SnAsTe (R-3m) by rVV10 => net spin moment 0.00 μB per atom
ZnCoH3 (Pm-3m) by DFT (r2SCAN) => mean atomic volume 6.8 Å3/atom
LuH2 (Fm-3m), lattice fixed to that of LaH2 by PET-OMat-S (machine-learned potential) => Hill-averaged shear modulus G_H 29.39 GPa, Hill-averaged Young's modulus 57.68 GPa, elastic stiffness coefficient c11 56.20 GPa, elastic stiffness coefficient c12 -0.30 GPa, elastic stiffness coefficient c44 30.18 GPa, VRH Poisson's ratio -0.019
Os3Mn2Sc2B4 (Pbam) by DFT (PBE) => ΔH_f -0.46 eV per atom
fcc Ag by DFT (r2SCAN) => total EPC strength λ 0.140, electron mean free path at 300 K 49.45 nm; vs experimental value: electron–phonon coupling constant = 0.1 (point-contact (transport-like) lambda, free-electron model, point-contact spectroscopy)
In2Au3PtDy2 (R3m) by DFT (PBE) => crystal density 13.22 g/cc, electronic density of states at the Fermi level N(E_F) 0.47 per eV per atom
α-Ti, ε_biax = -3.6% in the (0001) plane by DFT (r2SCAN) => c-axis resistivity scaling figure of merit (ρ_0λ) 10.31 10⁻¹⁶ Ω m², total energy per atom referenced to zero strain 32.00 meV/atom, average in-plane stress (σ_xx + σ_yy)/2 (tensile > 0) -8.559 GPa
alpha-WC by DFT (r2SCAN) => lowest zone-center optical phonon frequency (negative if imaginary) 568.7 1/cm
α-B, ε_biax = -1% in the (0001) plane by DFT (PBEsol) => lowest zone-center optical phonon frequency (negative if imaginary) 488.4 1/cm, lattice thermal conductivity (κ_xx + κ_yy + κ_zz)/3 at 300 K 122.1 W/m·K, κ_ph(300 K) perpendicular to the c axis 96.80 W/m·K, c-axis lattice thermal conductivity at 300 K 172.8 W/m·K, average κ_L at 300 K (isotopically pure) 143.3 W/m·K; vs experimental value: unstrained B (rhombic): thermal conductivity = 27.4 W/(m K) (298 K); unstrained B (rhombohedral, R-3m): thermal conductivity = 27 W/(m K) (298 K); unstrained B (β-B, R-3m): thermal conductivity = 27 W/(m K)
W2TaTi (Cmm2) by DFT (r2SCAN) => ΔH_f 0.01 eV per atom
zinc-blende CdS (F-43m), at 4 GPa by DFT (PBEsol) => mean atomic volume 23.3 Å3/atom; vs experimental value: CdS (F-43m) at ambient pressure: volume = 24.81 Å³/atom (diffraction)
TlAcTe2 (P63/mmc) by r²SCAN+rVV10 => net spin moment 0.00 μB per atom
SnMgO2 (Pm) by optB88-vdW => reciprocal of the direction-averaged inverse hole effective mass 2.018 m_0
BeCO3 (Ama2) by DFT (r2SCAN) => crystal density 2.25 g/cc, formation energy with respect to competing phases -46 meV/atom, atomization energy per atom 6.04 eV per atom
NiHf2 (Pnma) by DFT (r2SCAN) => net spin moment 0.00 μB per atom
MoNb5N6 (P-6m2) by DFT (LDA) => a 2.935 Å, lattice parameter c 16.38 Å
CoVSi (F-43m), Fe(Co), substitution level 1/16 by DFT (r2SCAN) => energy of substitution 1.23 eV
2H-CuYO2 (P63/mmc) by r²SCAN+rVV10 => ΔH_f -2.61 eV per atom
rock salt TiC, ε_biax = +1.2% in the (001) plane by DFT (PBEsol) => ρ_0λ within the basal plane 23.86 10⁻¹⁶ Ω m², c-axis resistivity scaling figure of merit (ρ_0λ) 25.34 10⁻¹⁶ Ω m², total energy per atom referenced to zero strain 5.260 meV/atom, average in-plane stress (σ_xx + σ_yy)/2 (tensile > 0) 6.940 GPa
BiPdAc (P63mc) by DFT (PBEsol) => crystal density 10.89 g/cc, electronic density of states at the Fermi level N(E_F) 0.11 per eV per atom
fluorite-type PtAl2 (Fm-3m) by DFT (PBEsol) => B_0 140 GPa
Li2NiO2 (P-3m1) by a learned potential, quasi-harmonic to first order, on a structure that the potential relaxed and DFT didn't => orientationally averaged coefficient of linear thermal expansion α at 300 K from a machine-learned interatomic potential 14.4 10⁻⁶/K, thermodynamic Grüneisen parameter at 300 K computed with a machine-learned interatomic potential 1.47, thermal pressure coefficient at 300 K from a machine-learning potential 5.29 MPa/K, axial thermal expansivity along a at T = 300 K using a machine-learned force field 11.5 10⁻⁶/K, coefficient of thermal expansion in the b direction at 300 K calculated with a machine learning interatomic potential 11.5 10⁻⁶/K, coefficient of linear thermal expansion parallel to c at 300 K (machine learning force field) 20.2 10⁻⁶/K
FeCdO2 (C2/m), double counting: following, kelvin: 600 by PBEsol+DMFT at 600 K, paramagnetic => paramagnetic bandgap E_g calculated with DMFT 0.4 eV, largest long-lived local moment along one axis in paramagnetic DMFT 3.9 Bohr magnetons, largest unscreened (instantaneous) local moment along one axis within DMFT 3.88 Bohr magnetons
Hf4CN2 (I4/mmm) by DFT (LDA) => mean atomic volume 13.0 Å3/atom
Ru2CaP2 (I4/mmm), lattice fixed to that of LaRu2P2 by DFT (r2SCAN) => c-axis resistivity scaling figure of merit (ρ_0λ) 18.00 10⁻¹⁶ Ω m²
hcp Hf by DFT (PBEsol) => elastic-constant Debye temperature T_D 241.1 K; vs experimental value: Debye temperature = 252 K (hex)
ZnO (F-43m), +1% biaxial strain in the (001) plane by DFT (PBEsol) => reciprocal of the direction-averaged inverse hole effective mass 0.325 m_0, Hill-averaged shear modulus G_H 39.24 GPa, Hill-averaged Young's modulus 107.9 GPa, total energy per atom referenced to zero strain 0.521 meV/atom, average in-plane stress (σ_xx + σ_yy)/2 (tensile > 0) 0.979 GPa; vs experimental value: unstrained ZnO (P63mc): shear modulus = 45.5 GPa (single crystal, 298 K), Young's modulus = 127 GPa (ceramic, 298 K, extrapolated to zero porosity); unstrained ZnO (wurtzite, P63mc): hole mass = 0.59 m_e (single value)
cubic WMgPb2O6 by TASK => reciprocal of the direction-averaged inverse hole effective mass 0.532 m_0
Na4H3F (Pm-3m) by PET-OMAD-S (machine-learned potential) => transverse sound velocity v_t of the polycrystalline aggregate 3.673 km s⁻¹, elastic-constant Debye temperature T_D 507.4 K
PtRh3Ni (Cm) by DFT (PBE) => net spin moment 0.14 μB per atom
AlBaSi (P63/mmc) by DFT (r2SCAN) => mean atomic volume 27.8 Å3/atom
hexagonal MgB2, -0.8% [0001] uniaxial strain by DFT (PBEsol) => electron-phonon resistivity at 300 K 5.6 uOhm cm; vs experimental value: unstrained MgB2 (P6/mmm): resistivity = 16 μΩ cm (single crystal, 270 K, approximate)